Computed values

r2SCAN+U predicts that NiSnF4 (space group #15) has a largest atom-resolved magnetic moment of 1.75 Bohr magnetons, a μ_0M_s of 0.00 T and a lowest energy among non-FM spin configurations, referenced to FM of -12 meV per magnetic atom. r2SCAN meta-GGA gives a neutral Si vacancy in ZrCoSi (space group Pnma) (Si-rich) a formation energy of 4.09 eV. r2SCAN meta-GGA gives Ba2Sr5B4S13 (space group #15) a Bader partial charge averaged over Ba sites of 1.52 e, a Bader partial charge averaged over Sr sites of 1.56 e, a Bader partial charge averaged over B sites of 1.73 e and a Bader partial charge averaged over S sites of -1.37 e. r2SCAN+rVV10 gives Cs2MnZrS4 (space group #70) a distance to the convex hull of 83 meV atom⁻¹, a cohesive energy of 4.45 eV per atom and a ρ_calc of 3.41 g cm⁻³. r2SCAN+rVV10 predicts that a tetragonal PdS (001)/SiC (110) [F-43m] junction has an ideal work of separation (W_sep) of 1.91 J m⁻², a shortest film–substrate distance of 1.81 angstrom and an interface dipole of -0.13 eV. r2SCAN+rVV10 predicts that TlIn5S6 (space group #11) has an effective mass of electrons along the crystallographic b axis of 0.34 m_0, an electron effective mass along a direction 16° from [001] of 0.53 m_0 and a me* (16° from a*) of 2.5 m_0. PET-OMAD-S+D3(BJ) (machine-learned potential) predicts that TeO2 (tellurium(IV) oxide) (space group #5) (remark: doubtful: it relaxed to a cell whose proportions differ from the given one's by over 8%) has a V/N of 14.2 A^3/atom. In the lab, TeO2 (P41212) shows a volume of 14.66 Å³/atom (diffraction). HSE06 hybrid DFT gives ZrAgCu (space group #187) a calculated E_gap of 0.00 eV. HSE06 hybrid DFT gives CdInAsS (space group #160) a lowest optical phonon frequency at Γ (imaginary shown as negative) of 45.36 1/cm. DFT (PBEsol) gives Ag2CdTiTe4 (space group I-42m) (remark: without LO-TO splitting) a top zone-centre optical mode of 273 1/cm. r2SCAN with HSE06 band edges predicts that a Mn atom occupying a Ga lattice site in CuAu-ordered GaAs0.5P0.5 (space group #115) (in the growth that favours it most) has an E_f(q = -2, EF = E_VBM) of 3.74 eV. r2SCAN+rVV10 gives Sn3BiAs4 (space group #65) a DOS(EF) of 0.36 per eV per atom. r2SCAN meta-GGA gives recoil-free γ-ray resonance absorption by ruthenium-99 in RuRh8 (space group #139) a Ru Mössbauer isomer shift with respect to ruthenium metal of -0.04 mm/s, a Mössbauer quadrupole coupling of ruthenium of -0.02 mm/s, an electric field gradient Vzz at Ru of -0.27 ×10²¹ V/m² and a Ru-site field-gradient asymmetry parameter of 0.00. r2SCAN meta-GGA predicts that VP3 (space group #44) has a shear modulus of 111 GPa, an E of 259 GPa, a Poisson's ratio σ of 0.17, a ρ_calc of 4.21 g cm⁻³, a bulk modulus of elasticity of 127 GPa and a universal anisotropy of 0.53. r2SCAN+rVV10 predicts that Cs2LiScBi2 (space group Ibam) has an electric field gradient Vzz at Bi of 22.6 ×10²¹ V/m², a Bi-site field-gradient asymmetry parameter of 0.23, a magnitude of CQ(Bi) of 231 MHz and a highest NQR transition frequency for Bi of 38.3 MHz. DFT (PBEsol) gives LuAl2GaN4 (space group #65) a K0 of 225 GPa. r2SCAN meta-GGA gives rock-salt strontia (space group #225) (+1% uniaxial strain along [110]) a lowest optical phonon frequency at Γ (imaginary shown as negative) of 208.8 1/cm. r2SCAN meta-GGA gives Mg2CrPt9 (space group #123) an electric field gradient Vzz at Mg of -0.03 ×10²¹ V/m², an electric field gradient Vzz at Cr of 1.32 ×10²¹ V/m², a Cr-site field-gradient asymmetry parameter of 0.70, a magnitude of CQ(Cr) of 4.80 MHz and a highest NQR transition frequency for Cr of 2.59 MHz. r2SCAN with the gap of HSE06, with independent particles gives ordered Ga0.5Al1.5Se3 (space group #168) (gap: HSE06, wavelength: 193, period: 100, width: 30, height: 150) a Re(ñ) of the film at 193 nm of 2.05 and an imaginary part of the film's refractive index at 193 nm of 1.20. PET-OMat-S (machine-learned potential) gives V2Ti4C3N3 (space group P3m1) an enthalpy of formation of -0.81 eV per atom. PET-OMat-S (machine-learned potential) gives GaAlSe2 (space group Pnma) a Voigt–Reuss–Hill shear modulus of 15.29 GPa, a polycrystalline Young's modulus (Hill) of 36.77 GPa, a VRH Poisson's ratio of 0.202, a polycrystalline P-wave velocity of 3.145 km s⁻¹, a vt (polycrystal) of 1.921 km s⁻¹ and a Debye characteristic temperature from elastic data of 214.5 K. r2SCAN meta-GGA predicts that ordered InSb0.75P0.25 (space group #8) has a lowest optical phonon frequency at Γ (imaginary shown as negative) of 30.84 1/cm. r2SCAN meta-GGA gives Ag7Au3Al (space group P3m1) a shortest Au–Al distance of 2.69 angstrom, a shortest Ag–Au distance of 2.83 angstrom and a shortest Ag–Ag distance of 2.84 angstrom. r2SCAN with HSE06 band edges gives a Br atom occupying a S lattice site in KTaS5 (space group #14) (site 4e at 0.45 0.08 0.05) a charge-state transition level (+/0) referenced to the VBM of 1.29 eV, a charge-state transition level (+/0) under the CBM of 1.13 eV, a charge-state transition level (0/-) referenced to the VBM of 1.52 eV and a charge-state transition level (0/-) under the CBM of 0.90 eV. r2SCAN+rVV10 gives 43.9Ta2O5·56.1TiO2 glass (remark: a learned potential made the glass; this method failed its lab check; its conductivities tend to be low) an Allen-Feldman thermal conductivity at room temperature of 0.783 W m⁻¹ K⁻¹ and a coefficient of thermal diffusivity at room temperature of 0.333 mm²/s. r2SCAN+rVV10 with HSE06 band edges gives Cl on S's site in Rb2Pt3S4 (space group Fmmm) a number of unpaired electrons in the +1 charge state of 0.00, a number of unpaired electrons in the 0 charge state of 1 and a number of unpaired electrons in the -1 charge state of 0.00. r2SCAN shifted to the HSE06 gap gives Ca2HgSn (space group Fm-3m) an α_direct at λ = 589 nm of 81 per μm and a limiting efficiency of a 0.5-micrometre-thick solar cell based on the direct absorption spectrum of 3.1 %. r2SCAN shifted to the HSE06 gap predicts that phenakite-type dilithium molybdate has an energy at which direct absorption first reaches 1 per micrometre of 5.99 eV, a calculated optical absorption onset relative to Eg of 0.05 eV, an energy at which direct absorption first reaches 10 per micrometre of 6.07 eV, an α_direct at λ = 589 nm of 0.00 per μm and a limiting efficiency of a 0.5-micrometre-thick solar cell based on the direct absorption spectrum of 0.0 %. HSE06+D3 predicts that C16H10HgN4S4 (space group #5) (at 1 GPa) has a longest S bond length in the first coordination shell of 1.720 angstrom and a relative change in volume ΔV/V0 of -8.374 %. r2SCAN + spin-orbit coupling gives n-type carriers in Na2Cd3(P2O7)2 (space group #2) a max. power factor/τ (T = 300 K) of 2.9 ×10¹⁰ W/(m K² s), a max. power factor/τ (T = 600 K) of 7.9 ×10¹⁰ W/(m K² s) and a max. power factor/τ (T = 900 K) of 14 ×10¹⁰ W/(m K² s). r2SCAN meta-GGA predicts that Ir4Cu2B3 (space group #38) has a DOS at EF with SOC of 0.30 per eV per atom and a cohesive energy including spin-orbit coupling of 5.96 eV per atom. r2SCAN+rVV10 gives C16H12N2O5 (space group P-1) a density of states effective mass for electrons of 11 m_0, an effective conduction band density of states (300 K) of 9.3e+20 per cm³, an energy separation between the two lowest conduction bands of 0.01 eV, a hole eff. mass of 23 m_0, a hole density-of-states effective mass of 12 m_0 and a valence-band effective DOS at room temperature of 1e+21 per cm³.